DFT results

Within r²SCAN with HSE06 band edges, Hf on Nb's site in Nb2O2(Se2O5)(SeO3)2 (Pc) (site 2a at 0.35 0.49 0.89) is found to have a number of unpaired electrons per defect of charge +1 of 0.00, a number of unpaired electrons per defect of charge 0 of 1 and a number of unpaired electrons per defect of charge -1 of 0.00.
ordered Mg$_{0.875}$Zn$_{0.125}$O (R$\bar{3}$m) was studied in r2SCAN, where its unit-cell edge length a equals 2.974 Å, its unit cell dimension c equals 58.26 Å, its mass density equals 4.057 g cm⁻³ and its average nearest-neighbor distance equals 2.099 Å.
An indium antisite on the mercury site in CuHg$_{2}$InS$_{4}$ (Pmn2$_{1}$) (in the growth regime where the defect forms most readily) was studied in r²SCAN with HSE06 band edges, where its formation energy ΔE$_{f}$ with the Fermi level at the center of the bandgap equals -0.24 eV.
TaNi$_{4}$P$_{2}$ (P4$_{2}$/mnm) was studied in GAM, where its calculated energy gap equals 0.00 eV.
LuNiSi$_{2}$ (Cmcm) was studied in r2SCAN, where its ħω_p,a equals 5.3 eV, its ω$_{p}$ (E ∥ b) equals 4.0 eV and its ω$_{p}$ (E ∥ c) equals 5.4 eV.
Within PET-OMAD-S (machine-learned potential), VRhZn (P4/nmm) is found to have a volume per atom of 13.2 Å³/atom.
Within r2SCAN, La$_{2}$RhPdP$_{2}$ (P$\bar{6}$m2) is found to have a volume-normalized absorption cross section of a small nanosphere in water (400–700 nm) of 16 μm²/μm³ and a volume-normalized absorption cross section of a small nanosphere in water (700–1350 nm) of 7.5 μm²/μm³.
CB electrons in Sr$_{2}$CuZn$_{2}$P$_{3}$ (P6$_{3}$/mmc) was studied in HSE06+SOC, where its Seebeck coefficient at 600 K and a carrier concentration of 1e+18 cm⁻³ equals -640 μV K⁻¹, its Seebeck coefficient at 600 K and a carrier concentration of 1e+19 cm⁻³ equals -444 μV K⁻¹, its Seebeck coefficient at 600 K and a carrier concentration of 1e+20 cm⁻³ equals -256 μV K⁻¹ and its Seebeck coefficient at 600 K and a carrier concentration of 1e+21 cm⁻³ equals -107 μV K⁻¹.
Within r2SCAN, cinnabar-type mercury monoxide is found to have a r2SCAN high-frequency relative permittivity of 5.72.
Mg$_{5}$Au$_{3}$ (I4/mcm) was studied in r2SCAN, where its K$_{0}$ equals 76 GPa.
Within HSE06, Sr2PtH4 (I4/mmm) (+2% biaxial strain in the (001) plane, other dimensions held) (remark: without LO-TO splitting) is found to have a maximum zone-center phonon frequency (no LO-TO splitting) of 2049 cm⁻¹.
Within r²SCAN+SOC, electrons in Ba2PtO3 (Immm) (remark: The undoped crystal's own electrons and holes change the coefficient by 10 μV/K or more up to 10¹⁹ per cm³ at 600 K and up to 10²⁰ at 900 K, and the second set's often at heavier doping and lower temperature too. Those values hang on the gap, and on giving electrons and holes the same relaxation time. r2SCAN usually makes a gap too narrow. HSE06 gives these bands a gap of 1.71 eV) is found to have a Seebeck coefficient at 600 K and a carrier concentration of 1e+18 cm⁻³ of -314 μV K⁻¹, a Seebeck coefficient at 600 K and a carrier concentration of 1e+19 cm⁻³ of -390 μV K⁻¹, a Seebeck coefficient at 600 K and a carrier concentration of 1e+20 cm⁻³ of -271 μV K⁻¹ and a Seebeck coefficient at 600 K and a carrier concentration of 1e+21 cm⁻³ of -89 μV K⁻¹.
Within r2SCAN, disilver selenide (Pnma) is found to have a V$_{zz}$(Se) of 9.40 ×10²¹ V/m² and a quadrupole asymmetry parameter for selenium of 0.69.
Within r²SCAN+rVV10, C$_{3}$H$_{2}$N$_{6}$O$_{2}$ (P2$_{1}$2$_{1}$2$_{1}$) is found to have a Bader partial charge averaged over C sites of 0.97 e, a Bader partial charge averaged over H sites of 0.19 e, a Bader partial charge averaged over O sites of -0.46 e and a Bader partial charge averaged over N sites of -0.40 e.
the a-ZrO$_{2}$/tungsten disulfide monolayer heterojunction was studied in r²SCAN with hybrid band edges (remark: a learned potential made the glass; this method failed its lab check), where its conduction band offset (insulator relative to the semiconductor) equals 1.363 eV and its valence band offset (hole barrier) equals 1.994 eV.
In the lab, Sr3Cu2Sc2O5S2 (I4/mmm) shows a band gap of 3.11 eV (powder, diffuse reflectance). Within r²SCAN with independent particles and HSE06's gap, where absorption reaches 1 per μm, Sr3Cu2Sc2O5S2 (I4/mmm) (on the r2SCAN structure) is found to have a calculated optical bandgap of 3.15 eV.
Within BEEF-vdW, NbPdNO (P4/nmm) (in the unit cell of NbNiNO) is found to have an electronic DOS in a window of about ±0.2 eV centered on the Fermi energy of 0.390 states/eV per atom.
Within AM05, CsSbO2 (C2/c) is found to have a formation enthalpy of -1.51 eV/atom.
In experiments on K2ZrF6 (C2/c), the refractive index is 1.466 (monoclinic, at 589 nm). Within r2SCAN, dipotassium hexafluorozirconate (C2/c) is found to have an optical permittivity ε$_{opt}$ of 2.25, a lattice contribution to the static dielectric constant of 5.81, an optical refractive index of 1.50, a linear birefringence of 0.031, a reflectance R (hν < E$_{g}$) of 0.040 and a clamped-ion polarisability of 9.08 Å³ per formula unit.
Sn2GeSe6 (R-3) was studied in r²SCAN+D3(BJ), where its unit-cell edge length a equals 6.499 Å, its unit cell dimension c equals 18.55 Å, its mass density equals 5.755 g cm⁻³ and its average nearest-neighbor distance equals 2.605 Å.
Ba4YMo3O12 (Immm) was studied in r²SCAN+U, where its K/μ equals 1.77, its longitudinal wave speed c$_{L}$ equals 6.50 km s⁻¹, its v$_{t}$ equals 3.69 km s⁻¹, its mean sound speed equals 4.11 km s⁻¹, its T$_{Debye}$ equals 504 K and its amorphous limit of the lattice thermal conductivity equals 1.3 W/m·K.
Within r²SCAN+SOC, hole carriers in Ca$_{3}$Ga$_{2}$O$_{6}$ (I4/mmm) is found to have a peak relaxation-time-normalized power factor at 300 K of 5.9 ×10¹⁰ W/(m K² s), a peak relaxation-time-normalized power factor at 600 K of 17 ×10¹⁰ W/(m K² s) and a peak relaxation-time-normalized power factor at 900 K of 36 ×10¹⁰ W/(m K² s).
F on O's site next to La on Hf's site in HfSiO4 (I41/amd) was studied in r2SCAN (remark: the host may rearrange around F_O–La_Hf(-2)), where its trap level E$_{t}$ − E$_{v}$ (-2/0) equals 4.99 eV.
Within r²SCAN+rVV10, Ba$_{6}$Sb$_{2}$AsN (P2$_{1}$/c) is found to have a barium 5p occupation number per atom of 6.0, an occupied Ba 5p band center relative to the valence band maximum of -13.38 eV, an antimony 5s occupation number per atom of 1.8, an occupied Sb 5s band center relative to the valence band maximum of -8.01 eV, an antimony 5p occupation number per atom of 4.8 and an occupied Sb 5p band center relative to the valence band maximum of -1.20 eV.